First-principles data

C6H8Mn3O10P2 [P21/c]; r²SCAN+rVV10; atomic volume 11.6 Å^3/atom; vs lab value: volume = 11.73 Å³/atom (293 K, diffraction)
BaFe3Ge2 [P63/mmc]; DFT (r2SCAN); atomic volume 19.0 Å^3/atom
WPtHg [P4/nmm]; DFT-PBEsol; atomic volume 17.1 Å^3/atom
MnFeHfN3 [P21/m]; DFT (r2SCAN); atomic volume 12.0 Å^3/atom
EuSn2I6 [R-3m]; r²SCAN+rVV10; atomic volume 41.6 Å^3/atom
Sr5MgS6 [C2/m], +2.4% uniaxial strain along [010]; PET-OMat-S (machine-learned potential); atomic volume 26.5 Å^3/atom
ScAu2Zn2 [I4/mmm]; DFT (r2SCAN); atomic volume 17.8 Å^3/atom
C12H12F12 [P-1]; DFT (LDA); atomic volume 8.6 Å^3/atom; vs lab value: volume = 10.16 Å³/atom (293 K, diffraction)
Ta5Al [C2/m]; HISS; atomic volume 17.8 Å^3/atom
Sc2PBi [P63/mmc], +1.5% biaxial strain in the (11-20) plane; r²SCAN+SOC; atomic volume 22.9 Å^3/atom
SnHfTa2S8 [P2/m]; rVV10; atomic volume 22.0 Å^3/atom
ZrNbV2N4 [P4/mmm]; DFT-PBEsol; atomic volume 10.0 Å^3/atom
PtPd [P-6m2]; DFT (LDA); atomic volume 14.6 Å^3/atom
AlPO4 (aluminum phosphate) [C2]; DFT (r2SCAN); atomic volume 16.1 Å^3/atom; vs lab value: volume = 15.72 Å³/atom (diffraction)
Ca6Mg5Sn [Cmmm]; DFT (r2SCAN); atomic volume 30.3 Å^3/atom
ZrNO4 [P-1]; r²SCAN+rVV10; atomic volume 12.0 Å^3/atom
rhombohedral Sb2Te3 [R-3m]; SCAN; atomic volume 33.9 Å^3/atom; vs lab value: volume = 31.97 Å³/atom (302 K, diffraction)
Ca2MnCr2O8·2H2O [P-1]; r²SCAN+U; atomic volume 10.7 Å^3/atom
Mg2PN3 [Cmc21]; vdW-DF3-opt1; atomic volume 10.9 Å^3/atom; vs lab value: volume = 10.87 Å³/atom (diffraction)
MgZn6O7 [R3m]; DFT-PBEsol; atomic volume 11.8 Å^3/atom
Y3Sn5Bi2 [Cmmm]; r²SCAN+rVV10; atomic volume 26.9 Å^3/atom
NbFe2Al [P4/mmm]; DFT (r2SCAN); atomic volume 12.8 Å^3/atom
ordered Hf0.5Zr0.5Zn3 [P-6m2]; DFT (r2SCAN); atomic volume 15.8 Å^3/atom
Cr2HfVN4 [R3m]; PET-OMat-S (machine-learned potential); atomic volume 9.6 Å^3/atom